With r²SCAN+U, we obtain for F6MgMn (#148) (at 300 kelvin) a phonon thermal conductivity along the a axis of 7.6 W/(m·K), a κL,b of 7.6 W/(m·K) and a κL along c of 10 W/(m·K).
Calculations on calcite-type AlBO3 with r2SCAN yield a vibrational frequency with the highest IR intensity of 1259 cm-1, an integrated intensity of the strongest infrared absorption band of 2150 km/mol, a ΣI_IR of 4520 km/mol and a highest LO frequency of the IR-active modes of 1452 cm-1.
Calculations on oxygen at the arsenic position in AlAs3In2 (#119) (crystallographic site 4f, (x, y, z) = (0, 0.5, 0.57)) with r²SCAN+rVV10 with HSE06 band edges yield an E_ZPL (electron capture, initial charge 0) of 0.67 eV, a relaxation energy for electron capture in charge state 0 of 0.61 eV, an average phonon energy ⟨ħω⟩ for electron trapping at a defect of charge 0 of 21 meV, a lower bound on the Huang–Rhys factor S for electron capture in charge state 0 of 29.5 and a classical barrier for nonradiative electron capture in the 0 charge state of 0.00 eV.
Calculations on Ca3Ge3O12Rh2 garnet with r2SCAN yield a Ca root mean square displacement (1D RMSD) at 298 K of 0.078 Å, a Rh root mean square displacement (1D RMSD) at 298 K of 0.054 Å, a Ge root mean square displacement (1D RMSD) at 298 K of 0.060 Å and an O root mean square displacement (1D RMSD) at 298 K of 0.076 Å.
With r²SCAN shifted to the HSE06 gap, we obtain for CsCuH2 (R-3m) a theoretical onset energy in excess of the band gap Eg of 0.56 eV, an energy at which direct absorption first reaches 10 per micrometre of 2.48 eV, a direct absorption coefficient at 589 nm of 2.2 per μm and an ideal solar cell efficiency η (thickness L = 0.5 μm, direct absorption) of 17.9 %.
With vdW-DF2, we obtain for lead at the titanium position (site 3 of 3) in Hf2N7Ti5 (#166) (6.67% Pb doping) an electronic density of states near the Fermi level (within about 0.4 eV) of 0.402 states/eV per atom.
With r²SCAN+rVV10, we obtain for amorphous Ta75La19Zn6 oxide (remark: a learned potential made the glass) a minimum thermal conductivity κ_min at 300 K from the Cahill model of 0.71 W/(m·K), a high-temperature minimum thermal conductivity (Cahill model) of 0.75 W/(m·K), a longitudinal sound velocity of 3.81 km/s and a shear-wave velocity VS of 2.05 km/s.
With r²SCAN+rVV10, we obtain for Rb2Re3Se6 (#15) a me* at 6° from c of 0.92 m_0, a me* at 6° from the (100) plane normal of 2.8 m_0 and a b-axis electron effective mass of 8.6 m_0.
With a photodiode's simulation (drift-diffusion, with HSE06's gap and AMSET on r²SCAN's bands), we obtain for Ba3P2S8 (#14) a photodiode f_3dB of 0.83 GHz, a bandwidth-efficiency product of 0.83 GHz, a J_sat of 52.0 A/cm² and a QE at 248 nm of 100 %.
With r²SCAN+rVV10, we obtain for AgInSe4Sn (#82) (at 300 kelvin) a phonon thermal conductivity along the a axis of 2.0 W/(m·K), a κL,b of 2.0 W/(m·K) and a κL along c of 2.0 W/(m·K). Experiment gives AgInSe4Sn (alloy, I-42d) a thermal conductivity of 0.47 W/(m K) (295 K).
With HSE06 + SOC, we obtain for electrons in CuNbO3 (C2/m) a peak relaxation-time-normalized power factor at 300 K of 15 ×10¹⁰ W/(m K² s), a peak relaxation-time-normalized power factor at 600 K of 13 ×10¹⁰ W/(m K² s) and a peak relaxation-time-normalized power factor at 900 K of 11 ×10¹⁰ W/(m K² s).
Calculations on InPt5 (#65) with r2SCAN yield an elastic stiffness constant C11 of 286 GPa, an elastic stiffness constant C12 of 197 GPa, an elastic stiffness constant C13 of 211 GPa, an elastic stiffness constant C22 of 294 GPa, an elastic stiffness constant C23 of 212 GPa and an elastic stiffness constant C33 of 291 GPa.
With r2SCAN, we obtain for GaGeV6 (#200) an electric field gradient Vzz at V of -1.27 ×10²¹ V/m², an asymmetry parameter η of the V EFG tensor of 0.23, a size of the V NMR quadrupolar coupling CQ of 1.59 MHz, a position of the highest-frequency peak in the vanadium NQR spectrum of 0.339 MHz, an electric field gradient Vzz at Ga of 0.18 ×10²¹ V/m² and an asymmetry parameter η of the Ga EFG tensor of 0.16.
With HSE06, we obtain for CsCeZn2Br8 (R-3) a magnitude of the largest Ce magnetic moment within atomic spheres of 0.99 μB.
Calculations on Zr4BN3 (Pm-3m) with r2SCAN yield an elastic stiffness constant C11 of 478 GPa, an elastic stiffness constant C12 of 113 GPa and an elastic stiffness constant C44 of 146 GPa.
With r²SCAN + SOC, we obtain for WMo3Te2Se6 (P3m1) (remark: The undoped crystal's own electrons and holes change the coefficient by 10 μV/K or more up to 10¹⁸ per cm³ at 600 K and up to 10²⁰ at 900 K, and the second set's often at heavier doping and lower temperature too. Those values, of which some even have their sign reversed, hang on the gap, and on giving electrons and holes the same relaxation time. r2SCAN usually makes a gap too narrow. HSE06 gives these bands a gap of 0.83 eV) a relaxation-time-normalized electrical conductivity of the undoped crystal parallel to the a axis at 300 K of 7.5e-05 ×10¹⁸ per Ω m s, a relaxation-time-normalized electrical conductivity of the undoped crystal parallel to the a axis at 600 K of 0.051 ×10¹⁸ per Ω m s and a relaxation-time-normalized electrical conductivity of the undoped crystal parallel to the a axis at 900 K of 0.53 ×10¹⁸ per Ω m s.
Calculations on Ba2Zn3In4Al (P-4m2) with r2SCAN yield an elastic shear modulus of 23.3 GPa, a Young's modulus of 60.2 GPa, a ν of 0.29, a mass per unit volume of 6.19 g/cc and a bulk modulus of 47.8 GPa.
Calculations on CsFe2I8Tl (#147) with r²SCAN+U+rVV10 shifted to the HSE06 gap yield an index of refraction at 589 nm for light polarized perpendicular to the c-axis of 2.94 and a n (E ∥ c, λ = 589 nm) of 3.01.
With r²SCAN+U+rVV10, we obtain for CoSn2F6·6H2O (#2) a number of 2p electrons per oxygen atom in filled states of 5.1, an occupied O 2p band center relative to the valence band maximum of -4.64 eV, a number of 1s electrons per hydrogen atom in filled states of 0.3, an occupied H 1s band center relative to the valence band maximum of -7.67 eV, a number of 2p electrons per fluorine atom in filled states of 5.6 and an occupied F 2p band center relative to the valence band maximum of -3.82 eV.
With r2SCAN, we obtain for Pd2Pt (#139) an absorption cross section per unit volume of a small sphere in water from 400 to 700 nm of 13 μm²/μm³ and an absorption cross section per unit volume of a small sphere in water from 700 to 1350 nm of 2.4 μm²/μm³.
With r²SCAN+rVV10, we obtain for orthorhombic HfSi2(010) grown on monoclinic Ni3Sn4(100) an interface separation energy of 2.96 J/m^2, a shortest nearest-neighbour distance across the interface of 2.18 Å and a contact potential difference V_CPD of 0.00 eV.
With r²SCAN+rVV10, we obtain for Ca2LaSrTe4 (#10) a size of the La NMR quadrupolar coupling CQ of 3.51 MHz and a position of the highest-frequency peak in the lanthanum NQR spectrum of 0.721 MHz.
With r²SCAN+rVV10, we obtain for fcc Au(110) grown on α-Ge3N4(10-10) a shortest nearest-neighbour distance across the interface of 2.14 Å and an interface dipole of -0.409 eV.
With HSE06, we obtain for molybdenum at the titanium position in non-crystalline TiO2 (site average) (remark: this method missed its lab check; a learned potential made the glass) a vertical transition level (+2 → +1) relative to the valence band maximum of 3.78 eV, an unrelaxed charge transition level, energy below E_CBM, +2 → +1 in the +2 geometry of 0.47 eV, a vertical transition level (+1 → +2) relative to the valence band maximum of 1.74 eV, an unrelaxed charge transition level, energy below E_CBM, +1 → +2 in the +1 geometry of 2.50 eV, a vertical transition level (0 → +1) relative to the valence band maximum of 2.25 eV and an unrelaxed charge transition level, energy below E_CBM, 0 → +1 in the 0 geometry of 1.99 eV.